DFT results

[HSE] La4Zr3O12 (P1), F on O's site, site 1a at 0.66 0.49 0.18: donor level (+/0) above E_v = 4.63 eV, donor ionization energy (+/0) = 0.84 eV, acceptor ionization energy (0/-) = 5.46 eV, acceptor level (0/-) below E_c = 0.01 eV
[HSE] Ni6O7 (P-1): high-frequency dielectric constant = 6.27, optical refractive index = 2.50, birefringence = 0.344, below-gap reflectance = 0.184, electronic polarizability α_e = 18.9 Å³ per formula unit
[r²SCAN] Ni63B37 metallic glass (remark: a learned potential made the glass): constant-volume specific heat (harmonic approximation, 100 K) = 0.223 J/g·K, constant-volume specific heat (harmonic approximation, 150 K) = 0.331 J/g·K, constant-volume specific heat (harmonic approximation, 200 K) = 0.405 J/g·K, constant-volume specific heat (harmonic approximation, 250 K) = 0.456 J/g·K, constant-volume specific heat (harmonic approximation, 300 K) = 0.492 J/g·K, constant-volume specific heat (harmonic approximation, 400 K) = 0.535 J/g·K
[r²SCAN] V3WCr2 (P4/mmm): plasma frequency ω_p = 5.21 eV, root-mean-square Fermi velocity = 4.15 ×10⁵ m/s, resistivity–mean free path product (ρλ) = 8.08 ×10⁻¹⁶ Ω m², minimum plasma frequency = 3.12 eV, largest principal value of ω_p = 5.98 eV, ρλ product along the best axis = 6.16 ×10⁻¹⁶ Ω m²
[HSE06+SOC] K2NaInAs2 (Ibam, No. 72), holes in the valence band: Seebeck coefficient at 600 K and a carrier concentration of 1e+18 cm⁻³ = 640 uV/K, Seebeck coefficient at 600 K and a carrier concentration of 1e+19 cm⁻³ = 442 uV/K, Seebeck coefficient at 600 K and a carrier concentration of 1e+20 cm⁻³ = 249 uV/K, Seebeck coefficient at 600 K and a carrier concentration of 1e+21 cm⁻³ = 92 uV/K
[DD-RSH-CAM] Ba2YAlSe5 (P-1, No. 2), Se-site vacancy (VSe), 2i site at (0.01, 0.76, 0.51) (remark: further charges may be stable): transition level (2+/0) above E_v = 1.82 eV, transition level (2+/0) below E_c = 1.21 eV
[r2SCAN with HSE06 band edges] LaSi2/GaAs(001) Schottky contact (remark: this method failed a lab check: a barrier's change between two contacts on one III–V crystal; this method failed a lab check: a barrier's change between two nitrides or other such compounds on Si or Ge): Schottky barrier Φ_n = 0.240 eV, Schottky barrier Φ_p = 0.986 eV
[r2SCAN with HSE06 band edges] zinc aluminate spinel (Fd-3m, No. 227), Li-for-Zn substitution (LiZn), under the most favorable growth conditions for the defect (remark: further charges may be stable): defect formation energy with E_F halfway between the VBM and CBM = 0.05 eV
[r²SCAN] Mg2SeS (R-3m, No. 166): Pugh ratio (K/G) = 1.42, longitudinal sound velocity = 6.36 km/s, S-wave velocity V_S = 3.83 km/s, Debye sound velocity v_D = 4.24 km/s, characteristic Debye temperature Θ = 473 K, minimum lattice contribution to the thermal conductivity = 1.1 W/(m·K)
[rev-vdW-DF2] 1T-tantalum diselenide (P-3m1, No. 164), +2% uniaxial strain parallel to [1-100]: electronic DOS in a window of about ±0.2 eV centered on the Fermi energy = 0.556 states/eV per atom, mean Fermi velocity ⟨v_F⟩ = 4.939 10⁵ m/s, strain energy per atom = 3.581 meV atom⁻¹, uniaxial stress (tension positive) = 2.434 GPa
[OFR2] pyrite-type NiS2 (Pa-3): modulus of elasticity in shear (isotropic) = 64.5 GPa, polycrystalline Young's modulus E = 160 GPa, effective isotropic Poisson ratio = 0.236, elastic tensor component C11 = 188 GPa, elastic tensor component C12 = 57.4 GPa, elastic tensor component C13 = 57.4 GPa
[r2SCAN+rVV10] P-6m2 WN(0001) on Pm-3n Nb3Au(110), fit 3: interface separation energy = 5.89 J/m2, shortest nearest-neighbor distance across the interface = 2.65 Å, CPD = 1.15 eV
[r2SCAN+U] ZnMn2GaO6 (P1, No. 1): C45 = 8.6 GPa, C46 = -0.7 GPa, C56 = 14.0 GPa
[r²SCAN] NiAs-type CuSn (P63/mmc, No. 194), for T = 300 K: cubic force at classical thermal amplitudes (% of harmonic) = 24, four-phonon share of heat-carrying phonon scattering in per cent = 12, coherence contribution to lattice thermal conductivity in percent = 2
[r2SCAN shifted to the HSE06 gap] Sr2Ca3P4 (P21/c, No. 14): zero-frequency electronic refractive index = 2.76, high-frequency dielectric constant = 7.60, n at 589 nm = 3.14, birefringence in the long-wavelength limit = 0.064, Δn at 589 nm = 0.093, photon energy at which the direct absorption coefficient reaches 1 μm⁻¹ = 1.77 eV
[HSE06+BSE] δ-TaNO, ε_biax = -4.5% in the (001) plane: binding energy of the first direct exciton = 0.281 eV, E_opt (first bright exciton) = 3.107 eV, refractive index at λ = 589 nm from the Bethe–Salpeter equation = 2.761
[HSE] K2ThTe3O12 (Pnma, No. 62): calculated smallest valence-to-conduction band separation at the same k-point = 3.67 eV, calculated E_g^SOC = 3.67 eV, calculated minimum vertical band gap in the presence of SOC = 3.67 eV
[perturbation theory (r2SCAN)] KBaYMoO6 (F-43m, No. 216), temperature: 900, bands: hse06, carriers: electrons, doping: 19: electronic dielectric constant supplied to AMSET = 4.6
[GGA-PBEsol] scheelite-type CaMoO4 (I41/a), -1% biaxial strain in the (001) plane (remark: without LO-TO splitting): highest Γ-point phonon frequency = 883 1/cm [experiment: unstrained CaMoO4 (I41/a): highest zone-centre phonon 877 cm⁻¹ (Raman spectroscopy)]
[HSE06+SOC] W3MoTe2Se6 (P-6m2, No. 187): thermopower S (undoped, a direction, 600 K) = -322 uV/K, thermopower S (undoped, a direction, 900 K) = -288 uV/K
[r²SCAN] Sc3Zn (Immm, No. 71): width of the photon-energy range with hyperbolic dispersion = 0.00 eV, average interband contribution to Im(ε) in the 800–2500 nm range = 31
[r2SCAN+U] Zn2MnSbO6 (P21/m): mean Bader atomic volume of zinc = 9.3 Å³, mean Bader atomic volume of manganese = 7.9 Å³, mean Bader atomic volume of antimony = 8.9 Å³, mean Bader atomic volume of oxygen = 11.5 Å³
[HSE] BaAsSe3 (P21/c, No. 14): calculated smallest valence-to-conduction band separation at the same k-point = 2.55 eV, calculated E_g^SOC = 2.40 eV
[HSE] BiAuOSe (P21, No. 4): calculated bandgap = 1.85 eV